Computed values

With r²SCAN+U, we obtain for MnPdF6 (R-3) a mean atomic volume of 13 Å³ per atom. Calculations on Mn4Co4BP3 (Pmn21) with r²SCAN yield a mean atomic volume of 11 Å³ per atom. With r²SCAN+rVV10, we obtain for UTi$_{2}$O$_{6}$ (C2/m) a mean atomic volume of 12 Å³ per atom. In experiments on it, the volume is 12.45 Å³/atom (diffraction). Calculations on CePd6Bi (No. 225) with PBE yield a mean atomic volume of 18 Å³ per atom. Calculations on Pb(BF$_{4}$)F (P4/nmm) with r²SCAN yield a mean atomic volume of 18 Å³ per atom. Calculations on Li$_{2}$ReO$_{3}$ (P4/mmm) with r²SCAN yield a mean atomic volume of 11 Å³ per atom. Experiment gives Li2ReO3 (R3c) a volume of 8.79 Å³/atom (diffraction). Calculations on VWCN (R3m) with LAK yield a mean atomic volume of 10 Å³ per atom. With r²SCAN, we obtain for PmCd$_{4}$Zn$_{2}$ (I4/mmm) a mean atomic volume of 21 Å³ per atom.